DFT results

[r²SCAN+U+rVV10] RuCu2O5 (#107): largest local moment = 0.64 μB, spontaneous magnetization = 0.00 T, E(lowest non-FM order) − E(FM) = -165 meV per magnetic atom
[r2SCAN] V3Mn3O8 (#13): largest local moment = 3.91 μB, spontaneous magnetization = 0.00 T
[r2SCAN] ZrMn2Fe3 (R3m): largest local moment = 3.96 μB, spontaneous magnetization = 0.00 T, magnitude of the spin polarisation of the Fermi-level density of states = 0.00 %, E(lowest non-FM order) − E(FM) = -45 meV per magnetic atom
[r2SCAN] SnPt6Ni5 (#71): largest local moment = 1.00 μB, spontaneous magnetization = 0.40 T, magnitude of the spin polarisation of the Fermi-level density of states = 64 %, E(lowest non-FM order) − E(FM) = 18 meV per magnetic atom
[r²SCAN+U] Mn10Li9O20 (#2): largest local moment = 3.30 μB, spontaneous magnetization = 0.00 T, E(lowest non-FM order) − E(FM) = -50 meV per magnetic atom
[r2SCAN] Cr3TeSe3 (#176): largest local moment = 3.25 μB, spontaneous magnetization = 0.68 T, magnitude of the spin polarisation of the Fermi-level density of states = 100 %, E(lowest non-FM order) − E(FM) = 24 meV per magnetic atom
[SCAN] MnThSi (#62): largest local moment = 3.47 μB, spontaneous magnetization = 0.00 T, magnitude of the spin polarisation of the Fermi-level density of states = 0.00 %, E(lowest non-FM order) − E(FM) = -125 meV per magnetic atom
[r²SCAN+U] HfNi2BaO6 (#8): largest local moment = 1.67 μB, spontaneous magnetization = 0.02 T, E(lowest non-FM order) − E(FM) = -48 meV per magnetic atom
[r2SCAN] K3OsNb2O6(BO3)2 (Pmm2): largest local moment = 1.02 μB, spontaneous magnetization = 0.00 T, E(lowest non-FM order) − E(FM) = -198 meV per magnetic atom
[r2SCAN] NdUO4 (I41/amd) (remark: 4f moments left out): largest local moment = 0.96 μB, spontaneous magnetization = 0.14 T, E(lowest non-FM order) − E(FM) = 4 meV per magnetic atom
[HSE06] V2Si2O7 (#227) (remark: the magnetic order is undecided): largest local moment = 1.57 μB, spontaneous magnetization = 0.50 T, E(lowest non-FM order) − E(FM) = 0.0 meV per magnetic atom
[r2SCAN] Ga6Fe6Er (#71) (remark: 4f moments left out): largest local moment = 2.44 μB, spontaneous magnetization = 0.83 T, magnitude of the spin polarisation of the Fermi-level density of states = 50 %, E(lowest non-FM order) − E(FM) = 7 meV per magnetic atom [expt.: Ga6Fe6Er (alloy, I4/mmm): ordered moment 8.5 μB (for Er, 2 K, neutron diffraction)]
[HSE06] TaNiO4 (#109): largest local moment = 1.01 μB, spontaneous magnetization = 0.18 T, E(lowest non-FM order) − E(FM) = 13 meV per magnetic atom
[r²SCAN+rVV10] Ir2BiO7 (#14) (remark: the magnetic order is undecided): largest local moment = 0.69 μB, spontaneous magnetization = 0.00 T, magnitude of the spin polarisation of the Fermi-level density of states = 0.00 %, E(lowest non-FM order) − E(FM) = -50 meV per magnetic atom
[r²SCAN+U] MnLa2SrO6 (#11): largest local moment = 2.59 μB, spontaneous magnetization = 0.00 T, E(lowest non-FM order) − E(FM) = -32 meV per magnetic atom
[r2SCAN] quadruple perovskite Mn4Cu3TmO12 (#204) (remark: 4f moments left out): largest local moment = 2.70 μB, spontaneous magnetization = 0.62 T, magnitude of the spin polarisation of the Fermi-level density of states = 100 %, E(lowest non-FM order) − E(FM) = -88 meV per magnetic atom